Simulation summary

- ReNiB [Pnma], no spin: r2SCAN E$_{form}$ -0.3 eV atom⁻¹
- MnRuOsSb [F$\bar{4}$3m, No. 216]: r2SCAN bulk modulus B 226 GPa
- GdHfH$_4$ [P4/mmm, No. 123]: the Hubbard-I limit (on PBEsol, with multiplets scaled to measurement) f-ion oxidation state (Hubbard-I) 3, energy to transfer an electron from the valence band to the f shell (Hubbard-I) 4.8 eV
- MoVC$_2$ [R3m, No. 160]: PBEsol elastic tensor component C$_{13}$ 203.9 GPa, elastic tensor component C$_{33}$ 312.2 GPa, elastic tensor component C$_{44}$ 50.82 GPa, orientationally averaged unscreened plasma frequency 4.636 eV, intraband plasma energy for polarisation parallel to the basal plane 4.610 eV, intraband plasma frequency ω$_p$ (E ∥ c) 4.688 eV
- HfSiSe$_4$ [I4$_1$/amd, No. 141]: MACE-MPA-0 (machine-learned potential) E$_{form}$ -0.7 eV atom⁻¹
- Au(NH$_3$)Br [P2$_1$/m, No. 11]: r2SCAN+D4 density ρ 5.65 g cm⁻³, decomposition energy ΔE$_d$ (compound minus competing phases) 80 meV per atom
- cubic potassium calcium fluoride: PBE computed band gap 6.2 eV [experiment: KCaF3 (Pnma): band gap 10.86 eV]
- Bi$_2$SeS$_2$ [R$\bar{3}$m, No. 166], temperature: 300, bands: hse06, carriers: electrons, doping: 19: strained cells' stresses (r2SCAN+D4) longitudinal modulus C$_L$ as entered in AMSET 57 GPa